Computed values

Crystal & Space group & Case & measured & Functional & Remark & Result \\
\hline
tetragonal ZnIr$_{4}$Nb$_{5}$ & P4/mmm & Sc substituting for Nb ($\mathrm{Sc_{Nb}}$) (site 2 of 3), on 1 of 20 sublattice sites & - & DFT (PBEsol) & - & density of states within about 0.4 eV of the Fermi energy 0.811 states/eV per atom \\
tetragonal potassium aluminate (KAlO$_{2}$) & I-42d & - & KAlO2 (Pbca): formation enthalpy = -1141 kJ/mol (298 K) & r2SCAN+D3(BJ) & - & formation energy per atom -2.85 eV atom⁻¹ \\
orthorhombic PtMo$_{3}$Ta$_{4}$ & Pmmm & - & - & r2SCAN meta-GGA & - & modulus of rigidity 98.4 GPa; Young's modulus 261 GPa; Poisson's ratio 0.32; calculated density 15.1 g/cm³; bulk modulus (K) 247 GPa; elastic anisotropy index Aᵁ 0.26 \\
monoclinic WScCa$_{2}$O$_{6}$ & C2/m & - & - & r2SCAN+U & - & maximum local spin magnetic moment μ$_{spin}$ within a sphere 0.42 μ_B \\
RuSe2 & Pa-3 & - & band gap = 0.76 eV (single crystal, optical absorption) & B3LYP & - & calculated bandgap 1.99 eV \\
tetragonal RhNi$_{2}$Fe & P4/mmm & - & - & r2SCAN meta-GGA & - & local magnetic moment on Fe 3.27 μ_B; local magnetic moment on Ni 0.88 μ_B; local magnetic moment on Rh 0.78 μ_B \\
tetragonal La$_{4}$O$_{4}$TeSe & P4/mmm & - & - & r2SCAN meta-GGA & - & calculated minimum vertical gap between the valence and conduction bands 2.47 eV \\
orthorhombic Pt$_{2}$MoSi$_{3}$ & Pmc2$_{1}$ & neutral vacant Pt site ($\mathrm{Va_{Pt}}$) (10-fold site), 24-atom cell, chemical potentials of the pure elements & - & HSE06 hybrid DFT & doubtful: it includes the strain energy of another functional's geometry & formation energy E$_{f}$ 3.00 eV \\
rhombohedral AlNdH$_{6}$ & R-3m & - & a = 6.385, c = 6.174 Å (powder, diffraction refinement) & DFT (PBEsol) & - & a-axis lattice constant 6.262 Å; c lattice constant 6.069 Å; calculated density 4.285 g/cm³; mean NN distance 1.803 Å; minimum interatomic distance 1.731 Å \\
Cs4CdZnSn2 & C2/m & - & - & r2SCAN + spin-orbit coupling & - & VB spin splitting 0.00 meV; α (VB spin splitting) 0.00 eV Å; spin-splitting energy ΔE (CB) 0.00 meV; SOC-induced spin-splitting parameter α (conduction band) 0.00 eV Å \\
tetragonal La$_{5}$CaSe$_{8}$ & I-4 & - & - & r2SCAN meta-GGA & - & calculated density 6.05 g/cm³; energy above the lowest-energy combination of other phases 18 meV/atom; cohesive energy E$_{c}$ 5.31 eV atom⁻¹; N(E$_{F}$) 0.58 per eV per atom \\
(100) monoclinic Ni$_{5}$Nb$_{3}$Sb$_{5}$ surface & C2 & thickness t = 9.2 Å & - & HISS+SOC & doubtful: it includes the strain energy of another functional's geometry & surface energy 1.81 J m-2 \\
SrPt2In3 & Cmcm & - & - & r2SCAN meta-GGA & - & NN Pt–In separation 2.72 Å; NN Sr–Pt separation 3.38 Å \\
tetragonal IrFeY$_{2}$Si$_{2}$ & P-4m2 & - & - & r2SCAN meta-GGA & - & DOS at E$_{F}$ with SOC 0.44 per eV per atom; cohesive energy with SOC 5.53 eV atom⁻¹ \\
orthorhombic GaLaOS$_{2}$ & Pbcm & Si substituting for Ga ($\mathrm{Si_{Ga}}$), at the defect's most favorable μ limit & - & r2SCAN with HSE06 band edges & further charges may be stable & ΔE$_{f}$(q = +1) with the Fermi energy at the VBM 0.23 eV; ΔE$_{f}$(q = -1) with the Fermi energy at the VBM 6.37 eV \\
SrCaP2 & P-62m & electrons & - & HSE06 + spin-orbit coupling & - & Seebeck coefficient (1e+18 cm⁻³ doping, 300 K) -447 μV/K; Seebeck coefficient (1e+19 cm⁻³ doping, 300 K) -257 μV/K; Seebeck coefficient (1e+20 cm⁻³ doping, 300 K) -134 μV/K; Seebeck coefficient (1e+21 cm⁻³ doping, 300 K) -75 μV/K \\
monoclinic CuBa$_{6}$N$_{2}$ & C2/m & - & - & r2SCAN+rVV10 & - & Pugh's ratio B/G 1.75; longitudinal elastic wave velocity (v$_{l}$) 2.34 km/s; v$_{t}$ 1.33 km/s; mean sound velocity v$_{m}$ 1.48 km/s; Θ$_{D}$ 129 K; minimum lattice thermal conductivity 0.24 W m⁻¹ K⁻¹ \\
hexagonal Ta$_{5}$N$_{6}$(10-10)/tetragonal WO$_{3}$(001) Schottky contact & - & - & - & r2SCAN+rVV10 with HSE06 band edges & this method failed a lab check: a barrier's change between two metals on one substrate & electron barrier height -0.89 eV; hole barrier height 2.55 eV \\
Li4MnTi3S8 & R-3m & - & - & HSE06 hybrid DFT & - & calculated bandgap 0.80 eV \\
monoclinic BiTeO$_{3}$I & P2$_{1}$/c & - & - & HSE06 hybrid DFT & - & calculated minimum vertical gap between the valence and conduction bands 3.38 eV; calculated E$_{g}$^SOC 2.83 eV; calculated min. direct gap (incl. SOC) 2.88 eV \\
orthorhombic NiSbF & Pmn2$_{1}$ & - & - & r2SCAN meta-GGA & - & electric field gradient V$_{zz}$ at Ni -2.79 ×10²¹ V/m²; electric field gradient asymmetry η at the nickel nucleus 0.85; size of the Ni NMR quadrupolar coupling C$_{Q}$ 10.9 MHz; position of the highest-frequency peak in the nickel NQR spectrum 6.09 MHz; electric field gradient V$_{zz}$ at Sb -33.0 ×10²¹ V/m²; electric field gradient asymmetry η at the antimony nucleus 0.42 \\
monoclinic IGZO (InGaZnO$_{4}$) & P2/m & H interstitial defect ($\mathrm{H_{i}}$), ordered alloy phase & - & HSE06 hybrid DFT & - & spin magnetic moment in the +1 charge state 0 μ_B \\
orthorhombic HgPtCa$_{2}$As$_{2}$ & Pmmn & - & - & r2SCAN+rVV10 & - & energy above the lowest-energy combination of other phases 50 meV/atom; N(E$_{F}$) 0.03 per eV per atom \\
Sr2BiRhO6 & C2/m & - & - & r2SCAN meta-GGA & - & ΔE$_{hull}$ 38 meV/atom; cohesive energy E$_{c}$ 4.72 eV atom⁻¹; calculated density 7.18 g/cm³; formation energy per atom including spin-orbit coupling -1.842 eV atom⁻¹ \\
hexagonal IrMn$_{3}$ & P6$_{3}$/mmc & - & - & r2SCAN meta-GGA & - & DOS at E$_{F}$ with SOC 0.53 per eV per atom; cohesive energy with SOC 4.35 eV atom⁻¹ \\
Tl3AgPu2O9 & P-3m1 & - & - & r2SCAN+U & - & mean net atomic charge of Tl from Bader analysis 0.81 e; mean net atomic charge of Ag from Bader analysis 0.87 e; mean net atomic charge of Pu from Bader analysis 2.71 e; mean net atomic charge of O from Bader analysis -0.97 e \\
orthorhombic ordered KCuSe$_{0.25}$S$_{0.75}$ & Imm2 & - & - & DFT (PBEsol) & - & cell volume per atom 21.6 Å3/atom \\
hexagonal bismuth tellurobromide (BiTeBr) & P6$_{3}$mc & - & - & r2SCAN+rVV10 & - & m*$_{DOS}$ (electrons) 0.28 m_0; conduction band effective density of states N$_{c}$ at 300 K 3.7e+18 cm⁻³; energy separation to the next conduction band 0.20 eV; hole effective mass m$_{h}$* 0.85 m_0; density-of-states mass m$_{d}$* for holes 1.6 m_0; valence-band effective DOS at 300 K 5e+19 cm⁻³ \\
monoclinic AlBa$_{3}$N$_{3}$ & P2$_{1}$/c & - & - & r2SCAN meta-GGA & - & elastic stiffness constant C$_{44}$ 40.0 GPa; elastic stiffness constant C$_{55}$ 31.7 GPa; elastic stiffness constant C$_{66}$ 15.1 GPa; elastic stiffness constant C$_{15}$ 9.0 GPa; elastic stiffness constant C$_{25}$ 1.1 GPa; elastic stiffness constant C$_{35}$ 12.9 GPa \\
orthorhombic GaCuLa & Pnma & - & - & r2SCAN meta-GGA & - & reflectivity at 450 nm 60 %; reflectivity at 550 nm 56 %; reflectivity at 633 nm 55 %; reflectivity at 650 nm 56 % \\
α-Al2O3 & R-3c & C on Al's site next to Zn on Al's site & - & HSE06 hybrid DFT & C_Al–Zn_Al(-3) has rearranged away from the named sites; the host may rearrange around C_Al–Zn_Al(-3) & (2-/3-) triple acceptor level above the valence band 6.07 eV; (2-/3-) triple acceptor level below the conduction band 2.04 eV \\
hexagonal Ni$_{4}$ZrB & P6/mmm & - & - & r2SCAN meta-GGA & - & mean net atomic charge of Zr from Bader analysis 1.75 e; mean net atomic charge of Ni from Bader analysis -0.36 e; mean net atomic charge of B from Bader analysis -0.32 e \\